First-principles data

Q: What does r2SCAN+rVV10 give for CePuBr4 (space group P2/m, No. 10)?
A: The volume is 32 Å³/atom.

Q: What does BEEF-vdW give for Hf2SiC (space group P6_3/mmc, No. 194)?
A: The volume is 16 Å³/atom.

Q: What does DFT-PBEsol give for LiAl2NbO6 (space group R3, No. 146)?
A: The volume is 9 Å³/atom.

Q: What does DFT-r2SCAN give for BaIn3Sn (space group Cmcm, No. 63)?
A: The volume is 31 Å³/atom.

Q: What does DFT-r2SCAN give for TiVC (space group P3m1, No. 156)?
A: The volume is 12 Å³/atom.

Task: estimate the BEEF-vdW result for Mo2RhPt (space group Pmmm).
Answer: volume 15 Å³/atom

Q: What does r2SCAN+rVV10 give for Gd4CoI5 (space group P-1, No. 2)?
A: The volume is 34 Å³/atom.

Task: estimate the HSE06+D3 result for tetrabromomethane (CBr4) (space group I-42m, No. 121).
Answer: volume 34 Å³/atom
Experiment gives CBr4 (C2/c) a volume of 31.88 Å³/atom (diffraction).

Task: estimate the DFT-PBEsol result for VCoGe (space group P6_3/mmc, No. 194) ((0001) plane strained biaxially by -1.6%).
Answer: volume 12 Å³/atom

Task: estimate the DFT-r2SCAN result for La3Ni6Sb5 (space group Pmmn, No. 59).
Answer: volume 20 Å³/atom

Q: What does DFT-PBEsol give for HfCoNiSi3 (space group R3m, No. 160)?
A: The volume is 14 Å³/atom.

Q: What does DFT-r2SCAN give for CeGeO (space group I4/mmm, No. 139)?
A: The volume is 20 Å³/atom.